monoclinic Pt₄Ag₂SeS₅ [Cm, No. 8] | DFT-PBEsol | mean atomic volume 18.3 A^3/atom
monoclinic Al₂HfSe₅ [C2/m, No. 12] | r²SCAN+rVV10 | mean atomic volume 26.2 A^3/atom
CaPtOF2 [Ama2] | DFT-r2SCAN | mean atomic volume 13.8 A^3/atom
orthorhombic NiIrSi [Pnma, No. 62] | DFT-r2SCAN | mean atomic volume 12.2 A^3/atom
Sr2NiZn [R3m] | r²SCAN+rVV10 | mean atomic volume 30.7 A^3/atom
orthorhombic Ba₅P₄ [Cmce, No. 64] | r²SCAN+rVV10 | mean atomic volume 32.3 A^3/atom [measured: Ba5P4 (Pnma): volume = 32.10 Å³/atom (diffraction)]
trigonal TiSi₃C₄ [P3m1, No. 156], pressurized to 2.5 GPa | DFT-PBEsol | mean atomic volume 10.9 A^3/atom
hexagonal WMn₂ [P6₃/mmc, No. 194] | DFT-r2SCAN | mean atomic volume 13.2 A^3/atom
monoclinic K₂CdPH [P2₁/m, No. 11] | DFT-r2SCAN | mean atomic volume 24.2 A^3/atom
LaPtAl6 [P4/mmm] | DFT-r2SCAN | mean atomic volume 19.5 A^3/atom
triclinic C₁₆H₁₄N₄O₂ [P-1, No. 2] | r²SCAN+rVV10 | mean atomic volume 9.3 A^3/atom
trigonal Nb₂CSe₂ [P-3m1, No. 164] | r²SCAN+rVV10 | mean atomic volume 17.4 A^3/atom
CaPt3Ga2 [P6/mmm] | DFT-r2SCAN | mean atomic volume 17.8 A^3/atom
tetragonal ZnAg₂TiS₄ [I-4, No. 82] | DFT-r2SCAN | mean atomic volume 21.8 A^3/atom
monoclinic Zr₈Fe₂Rh [C2/m, No. 12] | DFT-r2SCAN | mean atomic volume 19.8 A^3/atom
trigonal Sr₁₀O(PO₄)₆ [P3, No. 143] | DFT-HSE06 | mean atomic volume 14.8 A^3/atom
monoclinic Y₂Ni₃Ge₂ [C2/m, No. 12] | DFT-r2SCAN | mean atomic volume 16.6 A^3/atom
tetragonal Li₅Ag₄Sb₃ [I-4m2, No. 119] | DFT-r2SCAN | mean atomic volume 18.5 A^3/atom
rhombohedral Y₄As₃ [R-3m, No. 166], pressurized to 4 GPa | DFT-PBEsol | mean atomic volume 24.4 A^3/atom
tetragonal K₄H₂S [I4₁/amd, No. 141] | r²SCAN+rVV10 | mean atomic volume 27.4 A^3/atom
rhombohedral Na₄LiCe₃Se₈ [R-3m, No. 166] | r²SCAN+rVV10 | mean atomic volume 25.7 A^3/atom
monoclinic C₁₃H₁₃FO₄ [P2₁, No. 4] | r²SCAN+rVV10 | mean atomic volume 8.6 A^3/atom
cubic Bi₁₂GeO₂₀ [I23, No. 197] | DFT-r2SCAN | mean atomic volume 16.0 A^3/atom [measured: volume = 15.82 Å³/atom (diffraction)]
Nb3AlN2 [P63/mmc] | HISS | mean atomic volume 12.8 A^3/atom
LaZr2Zn [P4/mmm] | DFT-r2SCAN | mean atomic volume 23.2 A^3/atom
tetragonal Na₃BrI₂ [I4/mmm, No. 139] | DFT-r2SCAN | mean atomic volume 31.4 A^3/atom
tetragonal CuInTe₂ [I-42d, No. 122] | DFT-PBEsol | mean atomic volume 29.6 A^3/atom [measured: volume = 29.33 Å³/atom (diffraction)]
Ba2CaMgAl2F14 [C2/c] | DFT-r2SCAN | mean atomic volume 12.8 A^3/atom [measured: volume = 12.85 Å³/atom (diffraction)]
tetragonal Ca₂Au₃Zn₄Ga [P-4m2, No. 115] | DFT-r2SCAN | mean atomic volume 19.6 A^3/atom
tetragonal MgZn₄Al₂ [I4/mmm, No. 139] | DFT-r2SCAN | mean atomic volume 16.0 A^3/atom
rhombohedral Co₅Ga₄Ge [R-3m, No. 166] | DFT-r2SCAN | mean atomic volume 11.7 A^3/atom
tetragonal In₂Al₂P₃As [P-4m2, No. 115] | OFR2 | mean atomic volume 23.3 A^3/atom